According to PET-OMAD-S (machine-learned potential), W7Ta (Pm-3) has a minimum optical phonon frequency ω_min at the Γ point (imaginary modes negative) of 106.2 cm^-1.

According to DFT-r2SCAN, CaBe2Ge2-type NdNi2As2 has a mass density of 8.28 g/cm^3 and a N(EF) of 0.35 per eV per atom.

At the r²SCAN, of the electrons alone, at long wavelengths level, monoclinic MgBe2Cl6 (C2/c) shows an optical birefringence of 0.009 and an optical index n of 1.707.

At the DFT-r2SCAN level, triclinic HgB2S4 (P-1) shows a net magnetization of 0.00 μB/atom.

According to vdW-DF-cx, rhombohedral Pb2Ta3S6 (R3m) has a mass density of 8.42 g/cm^3, an energy above the lowest-energy combination of other phases of 21 meV atom⁻¹ and a N(EF) of 0.49 per eV per atom.

At the r²SCAN+U level, rhombohedral RbMn2F6 (R-3m) shows a largest site-resolved magnetic moment of 4.01 μB, a μ_0M_s of 0.72 T, a spin polarization ratio at the Fermi energy (absolute value) of 100 % and an energy of the lowest non-ferromagnetic order relative to the ferromagnetic state of 24 meV per magnetic atom.

At the phonons alone in PBEsol, at 300 K level, rhombohedral Ni3HgSnS2 (R-3m) shows an electronic mean free path ℓ at T = 300 K of 9.3 nm.

According to DFT-r2SCAN, V3PTe3 (P63/m) has a largest site-resolved magnetic moment of 1.56 μB, a μ_0M_s of 0.00 T and an energy of the lowest non-ferromagnetic order relative to the ferromagnetic state of -48.9 meV per magnetic atom.

At the r²SCAN+rVV10 level, trigonal CdTi(BO3)2 (P-31c) shows a net magnetization of 0.00 μB/atom.

At the DFT-r2SCAN level, tetragonal TiAgAl2 (P4/mmm) shows a formation enthalpy of -0.31 eV atom⁻¹.

According to SevenNet-l3i5 (machine-learned potential), tetragonal CoPtNiAl3 (P4mm) has a C44 of 66.16 GPa, a Hill-averaged Poisson ratio of 0.401, a longitudinal sound speed in the polycrystalline material of 5.229 km s⁻¹, a transverse sound velocity vt of the polycrystalline aggregate of 2.122 km s⁻¹ and a θD^el of 305.4 K.

At the DFT-HSE06 level, LiZnBO3 (Cm) shows a calculated minimum vertical gap between the valence and conduction bands of 5.67 eV and a mass density of 3.49 g/cm^3.

According to DFT (LDA), akimotoite (magnesium metasilicate) has an average volume per atom of 8.5 Å³ per atom. Experimentally, MgSiO3 (R-3) has a volume of 8.75 Å³/atom (diffraction).

At the DFT-PBEsol level, cubic palladium (Pd) (Fm-3m) shows a B0 of 207 GPa. Experimentally, Pd (Fm-3m) has a bulk modulus of 180.8 GPa (300 K).

According to HSE06@PBE, tetragonal strontium yttrium tantalate (Sr2YTaO6) (I4/m) has a calculated energy gap of 5.76 eV. In the lab, Sr2YTaO6 (P21/c) shows a band gap of 4.7 eV (powder, diffuse reflectance).

At the r²SCAN+rVV10 level, VO(PO4) (C2) shows a calculated energy gap of 2.07 eV.

According to r²SCAN+rVV10, monoclinic AcCBr (C2/m) has a net magnetization of 0.00 μB/atom.

At the DFT-r2SCAN level, orthorhombic LiC (Immm) shows a mass density of 1.35 g/cm^3 and a cohesive energy of the solid of 4.67 eV atom⁻¹. When it is measured, the density is 1.31 g/cm³ (orthorhombic, X-ray).

According to PBEsol+DMFT at 600 K, paramagnetic, rhombohedral CrCl3 (R-3) (double counting: following, kelvin: 600) has a DMFT band gap in the paramagnetic phase of 2.1 eV, a maximum persistent local moment μ_loc (one Cartesian component, paramagnetic DMFT) of 3.0 μB and a maximum instantaneous local moment along a single axis (DMFT) of 3.21 μB. In the lab, CrCl3 (R-3) shows an optical gap of 1.76 eV (single crystal, low-temperature absorbance).

According to DFT-r2SCAN, orthorhombic AcCuCdSe3 (Cmcm) has an energy above the lowest-energy combination of other phases of 60 meV atom⁻¹.

According to DFT-r2SCAN, BaAg2Bi2 (I4/mmm) has a Fermi velocity (RMS average) of 6.98 10⁵ m/s and an intermediate plasma frequency ωp normalized to the smallest ωp of 2.5.

At the r²SCAN+rVV10 level, rhombohedral tellurium (Te) (R-3m) shows an average volume per atom of 31.9 Å³ per atom. Experimentally, Te (P3221) has a volume of 33.77 Å³/atom (diffraction).

According to r²SCAN+rVV10, monoclinic B2S2O9 (C2) has a net magnetization of 0.00 μB/atom.

According to DD-r²SCANH with spin-orbit coupling, NbS4 (C2/m) has a difference between the lowest direct and fundamental band gaps (E_dir − Eg) in DD-r2SCANH of 0.02 eV.